## Th5Fe19P12 in C2/m
DFT (r2SCAN) results
DOS at the Fermi level: 0.41 per eV per atom

## YBr2Cl in P1
rVV10 results
directionally averaged hole effective mass (harmonic mean): 1.071 m0
arithmetic mean of the Voigt and Reuss shear moduli: 6.16 GPa
Young's modulus (Voigt–Reuss–Hill average): 15.97 GPa
Poisson's ratio from the Hill-averaged bulk and shear moduli: 0.297

## Zn4P6N12Te in I-43m
DFT (r2SCAN) results
remark: signs depend on the cell's orientation
second-harmonic generation coefficient d14: 3.13 pm/V

## thortveitite (Sc2Si2O7)
DFT (r2SCAN) results
thermal expansion coefficient along the a axis at 300 K: 3.3 10⁻⁶/K
coefficient of linear thermal expansion (CLTE) parallel to b at 300 K: 3.9 10⁻⁶/K
linear thermal expansion coefficient along the c axis at 300 K: 1.4 10⁻⁶/K
experimental value: linear thermal expansion coefficient = 5.4 10⁻⁶/K (polycrystal, 295 to 1523 K, dilatometry up to 1250 °C)

## K3NaSiCN4 in Cm
DFT (PBEsol) results
me*: 0.65 m0

## LaMg5Ir2 in Immm
DFT (r2SCAN) results
shortest Mg–Ir bond length: 2.63 Å
shortest La–Ir bond length: 3.09 Å

## MgCu2Au in Pmmn
DFT (r2SCAN) results
CIELAB lightness L*: 90
CIELAB a*: -1
CIELAB yellow-blue coordinate b*: 12
C*: 12

## Pm-3m Ca3SnO(100) on Pca21 HfO2(100)
r2SCAN+rVV10 results
work of separation: 1.34 J/m²
shortest interfacial contact distance: 2.02 Å
interfacial dipole: -1.19 eV